Computed values

CaAuP (P63/mmc) by r²SCAN → formation enthalpy -1.01 eV atom⁻¹
Hf2TiN3 (R32) by SevenNet-0 (machine-learned potential) → formation enthalpy -1.52 eV atom⁻¹
Ta2MoBeB5 (C2) by r²SCAN → formation enthalpy -0.58 eV atom⁻¹
2H-tantalum(IV) sulfide by AM05 (remark: doubtful: it includes the strain energy of another functional's geometry) → formation enthalpy -1.03 eV atom⁻¹; vs experiment: formation enthalpy = -354 kJ/mol (powder, Kubaschewski's thermochemical tables)
Cr2S2IBr (Pmm2) by r²SCAN+rVV10 → formation enthalpy -0.96 eV atom⁻¹
Ta2W (I4/mmm) by r²SCAN → formation enthalpy -0.08 eV atom⁻¹
Ta4Cu3 (P6/mmm), no spin by r²SCAN → formation enthalpy 0.02 eV atom⁻¹
LiCrHfSe4 (P2/m) by r²SCAN → formation enthalpy -1.30 eV atom⁻¹
Li2Ni2O3 (R-3m) by r²SCAN → formation enthalpy -1.51 eV atom⁻¹
Ra2SbTe2F3 (Aem2) by rev-vdW-DF2 → formation enthalpy -2.42 eV atom⁻¹
Pb4Se3S (Pm-3m) by MACE-MPA-0 (machine-learned potential) → formation enthalpy -0.56 eV atom⁻¹
ReAl3B8 (R-3m) by r²SCAN → formation enthalpy -0.06 eV atom⁻¹